Sr3AsCl3 [Pm-3m], neutral Cl interstitial, 28-atom cell by DFT-PBEsol -> largest shift of a host atom 0.780 Å
3R-calcium disilicide [R-3m] by DFT-PBE -> volume 23 Å³ per atom [experiment: CaSi2 (P-3m1): volume 22.25 Å³/atom (diffraction)]
rutile iridium oxide, biaxially strained by +0.8% in the (001) plane by DFT-PBEsol -> resistivity at 300 K 8 μΩ cm [experiment: unstrained IrO2 (rutile, P42/mnm): resistivity 49 μΩ cm (300 K)]
PrMg2 [P4/nmm] by DFT-r2SCAN (remark: 4f moments left out; the magnetic order is undecided) -> largest atomic moment 0.11 μB, magnetisation 0.02 T, size of the spin polarisation at Fermi level 4 %, lead of parallel spins over the best other order 4 meV per magnetic atom [experiment: PrMg2 (Fd-3m): ordered moment 2 μB (for Pr, neutron powder diffraction)]
CaFe2O4-type BaLa2O4 by DFT-HSE06 (remark: without LO-TO splitting) -> highest zone-center phonon frequency 547 cm⁻¹
cubic Laves phase ThRu2, spin polarization neglected by r2SCAN+rVV10 -> shear modulus 10.3 GPa, Young's modulus 30.3 GPa
delta-Al3Ni2 [P-3m1], pressure: 2 GPa by DFT-PBEsol -> density of states within about 0.2 eV of the Fermi level 0.260 states/eV per atom, Drude plasma energy (mean over directions) 5.421 eV, Drude plasma energy (in the basal plane) 5.809 eV, Drude plasma energy (along c) 4.548 eV, resistivity times mean free path, ρλ (mean over directions) 13.29 10⁻¹⁶ Ω m², resistivity times mean free path, ρλ (in the basal plane) 11.62 10⁻¹⁶ Ω m²
Ti3IrN [Pm-3m] by DFT-r2SCAN -> volume 13 Å³ per atom
LuY2C6 [I4/mmm] by DFT-r2SCAN -> volume 14 Å³ per atom
RbCdScSe3 [Cmcm] by DFT-PBEsol -> net magnetic moment 0.0 μB per atom
Al4PN3 [P-43m] by DFT-HSE06 -> calculated band gap 0.5 eV
LiMgAlF6 [P-31c] by DFT-r2SCAN -> calculated band gap 8.9 eV